Computed values

| compound | space group | system | functional | mean atomic volume [Å³ per atom] | experiment |
|---|---|---|---|---|---|
| BaMgFeF7 | P21/c | - | r²SCAN+U | 13.1 | - |
| MnGa2Al6 | P-62m | uniaxially strained by -1% along [0001] | r²SCAN | 15.3 | - |
| Ta2TiSi3C6 | P3m1 | under biaxial strain of +1% in the (11-20) plane | GGA-PBEsol | 12.1 | - |
| Mg2Al2Se5 | P-3m1 | - | r²SCAN+D3(BJ) | 23.0 | - |
| YBiO2Se | Cmcm | - | mBEEF | 18.1 | - |
| LiSn2Cl5 | P1 | - | GGA-PBEsol | 26.7 | - |
| LaYTaNbO8 | C2 | - | SevenNet-0 (machine-learned potential) | 13.4 | - |
| Sc2NiGe6 | Cmce | - | BEEF-vdW | 18.0 | - |
| V2Mo3O12 | Pca21 | - | r²SCAN+U | 16.4 | - |
| Sr4MgO5 | I4/mmm | - | MACE-MPA-0 (machine-learned potential) | 16.4 | - |
| Al16P8I13Br11 | P1 | - | r²SCAN | 30.7 | - |
| hcp thulium | P63/mmc | - | GGA-PBEsol | 28.7 | volume = 30.10 Å³/atom (diffraction) |
| TiNb6Mn2 | C2/m | - | r²SCAN | 16.9 | - |
| Rb3CdH5 | I4/mcm | - | mBEEF | 22.9 | - |
| discandium carbide | P-3m1 | - | optB88-vdW | 17.8 | - |
| SrPd2Ga | R-3m | - | r²SCAN | 19.4 | - |